First-principles data

Crystal & Symmetry & Case & experiment & Theory & Remark & Result \\
\hline
hexagonal calcium chloride hydroxide & P6$_3$mc & - & - & DFT (r2SCAN) & - & magnitude of C$_Q$(O) 7.34 MHz; highest-frequency O NQR line 2.20 MHz; electric field gradient V$_{zz}$ at H 4.31 ×10²¹ V/m²; H-site field-gradient asymmetry parameter 0.00; magnitude of C$_Q$(H) 0.298 MHz; highest-frequency H NQR line 0.223 MHz \\
orthorhombic La$_2$Cu$_2$O$_5$ & Pbam & - & - & PBEsol+DMFT & - & largest long-lived d-shell local moment in the paramagnetic state 0.781 μ_B; instantaneous d-shell moment (maximum over sites) 0.921 μ_B \\
orthorhombic LaIrIn & Pnma & - & - & DFT (r2SCAN) & - & La 5d partial density of states at the Fermi level per eV per La atom 0.62; La 4f partial density of states at the Fermi level per eV per La atom 0.076; Ir 5d partial density of states at the Fermi level per eV per Ir atom 0.36; In 5s partial density of states at the Fermi level per eV per In atom 0.050; In 5p partial density of states at the Fermi level per eV per In atom 0.50 \\
tetragonal ZrHg$_2$In & P4/mmm & - & - & DFT (r2SCAN) & - & ħω_p 4.62 eV; root-mean-square Fermi velocity 7.01 ×10⁵ m/s; ρλ 17.4 ×10⁻¹⁶ Ω m²; minimum plasma frequency 4.32 eV; highest plasma frequency ω$_p$ in any direction 4.76 eV; electrical resistivity times electron mean free path (ρ·λ) for transport along the best axis 16.2 ×10⁻¹⁶ Ω m² \\
monoclinic ordered CdSnSb$_{0.5}$As$_{1.5}$(100) surface & C2 & top layer a half-occupied layer of SbAs, then CdSn & - & r2SCAN+rVV10 & - & average surface energy 0.66 J/m2; mean surface stress (f$_{xx}$ + f$_{yy}$)/2 (tension positive) 1.0 N/m \\
monoclinic Tl$_4$SiS$_4$ & Cc & Si vacancy & - & r2SCAN+rVV10 with HSE06 band edges & further charges may be stable & ZPL (e⁻ capture at q = +2) 1.56 eV; lattice reorganization energy λ (e⁻ capture, initial q = +2) 1.11 eV \\
CuNi2(PO4)2 & P21/c & - & - & r2SCAN+U & - & volume per atom 11 Å3/atom \\
Sr3Co3O8 & Cm & - & - & DFT (r2SCAN) & - & asymptotic Curie temperature -355 K \\
β-gallia & - & interstitial Be ($\mathrm{Be_{i}}$) diffusion, 2+ charge state & - & RPA+ on r2SCAN's orbitals & this method missed its lab check & migration energy barrier in the [0 1 0] direction 0.85 eV \\
wurtzite ZnO & P63mc & Al on Zn's site next to S on O's site & - & hybrid DFT (HSE06) & - & pairing energy (Fermi level in the middle of the gap, positive means attraction) -0.50 eV; pairing energy (Fermi level at the conduction band minimum, positive means attraction) -0.50 eV; pairing energy (neutral pair from neutral constituents, positive means attraction) -0.50 eV \\
orthorhombic antimony selenoiodide & Pnma & - & optical gap = 1.7 eV (from a Tauc plot for direct transitions, at an unstated temperature, by diffuse reflectance, on a powder) & r2SCANh & - & calculated band-gap energy 2.2 eV \\
magnesium diboride (10$\bar{1}$1)/cubic zinc sulfide (110) & - & - & - & r2SCAN+rVV10 & - & minimum interfacial distance 1.97 Å; dipole potential step across the interface -1.11 eV \\
orthorhombic KNa$_2$NpO$_4$ & Fmmm & - & - & DFT (r2SCAN) & - & E$_{hull}$ 18 meV/atom; cohesive energy of the solid 4.84 eV per atom; crystal density 5.62 g cm⁻³; heat of formation with spin-orbit effects included -2.516 eV per atom \\
triclinic V$_2$W$_2$Mo$_5$ & P$\bar{1}$ & - & - & DFT (r2SCAN) & - & elastic stiffness C24 -0.4 GPa; elastic stiffness C25 -21.8 GPa; elastic stiffness C26 14.4 GPa; elastic stiffness C34 -1.3 GPa; elastic stiffness C35 22.8 GPa; elastic stiffness C36 -14.6 GPa \\
tetragonal TaW$_6$Mo & P4/mmm & - & - & DFT (r2SCAN) & - & electric field gradient V$_{zz}$ at Mo 0.26 ×10²¹ V/m²; Mo-site field-gradient asymmetry parameter 0.00; magnitude of C$_Q$(Mo) 0.141 MHz; highest-frequency Mo NQR line 0.042 MHz \\
orthorhombic CuSbSe(100) surface & Pnma & top layer CuSe, then Sb & - & DFT (r2SCAN) & - & average surface stress (f$_{xx}$ + f$_{yy}$)/2 (positive in tension) -0.1 N/m \\
monoclinic Cu$_2$HgSnTeSe$_3$ & Cm & - & - & r2SCAN+rVV10 & - & per-atom electron population of the occupied Cu(3d) states 9.8; barycentre of the filled part of the Cu 3d band referenced to the Fermi energy -2.17 eV; per-atom electron population of the occupied Hg(5d) states 10; barycentre of the filled part of the Hg 5d band referenced to the Fermi energy -7.36 eV; per-atom electron population of the occupied Sn(5s) states 1.4; barycentre of the filled part of the Sn 5s band referenced to the Fermi energy -8.47 eV \\
CrRh2Se4 & C2/m & (001) surface, ending in half a plane of Se over half a plane of Cr, half a plane of Se and Rh & - & DFT (r2SCAN) & - & out-of-plane displacement of outer selenium atoms (positive away from the slab centre) -0.05 Å \\
hexagonal Ti$_4$AuAsP$_2$ & P$\bar{6}$m2 & - & - & MACE-MPA-0 (machine-learned potential) & - & volume per atom 17 Å3/atom \\
nickel (111)/fcc cobalt (111) & - & - & - & r2SCAN+rVV10 & - & work of separation per unit area 5.12 J/m2; minimum interfacial distance 2.45 Å; work function difference (Ni minus Co) -0.269 eV \\
monoclinic Cs$_2$Ce$_2$PaS$_6$ & C2/m & - & - & r2SCAN+rVV10 & - & electron mass parallel to the a-axis 8.2 m_e; electron m* (∥ b) 9.2 m_e \\
PbO2 & P42/mnm & on the lattice of SnO2 & unstrained PbO2 (β, P42/mnm): optical gap = 1.7 eV & DFT-LDA & - & calculated band-gap energy 0.4 eV \\
hexagonal Ti$_4$SnPN$_2$ & P$\bar{6}$m2 & - & - & AM05 & - & electronic density of states near the Fermi level (within about 0.2 eV) 0.524 states/eV per atom \\
SnFeCo$_2$O$_6$ & R3 & - & - & r2SCAN+U shifted to the HSE06 gap & - & direct absorption onset at α = 1 μm⁻¹ 3.32 eV; calculated absorption onset relative to the band gap 0.31 eV; direct absorption onset at α = 10 μm⁻¹ 3.67 eV; coefficient of direct absorption for 589 nm light 0.00 per μm; ideal PCE at 0.5 μm absorber thickness (direct transitions only) 1.9 % \\
tetragonal silver gallium telluride & I$\bar{4}$2d & Pm substituting for Ag & - & r2SCAN+rVV10 with HSE06 band edges & further charges may be stable & ZPL energy for hole capture by the 0 charge state 0.63 eV; ⟨ħω⟩ (h⁺ capture, initial q = 0) 11 meV \\
ScZr2N3 & P-3m1 & - & - & DFT (r2SCAN) & - & crystal density 6.29 g cm⁻³; formation energy with respect to competing phases 12 meV/atom; density of states at the Fermi level 0.26 per eV per atom \\
monoclinic CaY$_3$Ru & C2/m & - & - & DFT (r2SCAN) & - & electric field gradient V$_{zz}$ at Ca 1.83 ×10²¹ V/m²; Ca-site field-gradient asymmetry parameter 0.19; magnitude of C$_Q$(Ca) 1.80 MHz; highest-frequency Ca NQR line 0.385 MHz; electric field gradient V$_{zz}$ at Ru 6.28 ×10²¹ V/m²; Ru-site field-gradient asymmetry parameter 0.86 \\
ferroelectric LN & - & - & a = 5.151, c = 13.869 Å (293 K, diffraction) & B3LYP & - & a 5.173 Å; length of lattice vector c 13.986 Å \\
tetragonal BeAl$_2$SiN$_4$ & I$\bar{4}$2m & neutral Si vacancy, Si-rich & - & DFT (r2SCAN) & - & defect formation enthalpy ΔH$_f$ 10.7 eV \\
Ti5Sn & P21/m & (100) surface & - & DFT (r2SCAN) & - & surface formation energy 1.7 J/m2 \\
monoclinic LaMg$_9$Zn$_3$ & C2/m & - & - & DFT (r2SCAN) & - & maximum ρλ over the transport axes 26.9 ×10⁻¹⁶ Ω m² \\
nickel diantimonide (110)/SmRh (100), fit 3 & - & - & - & r2SCAN+rVV10 & - & work of separation per unit area 3.07 J/m2; minimum interfacial distance 2.57 Å; work function difference (NiSb$_2$ minus SmRh) 0.323 eV \\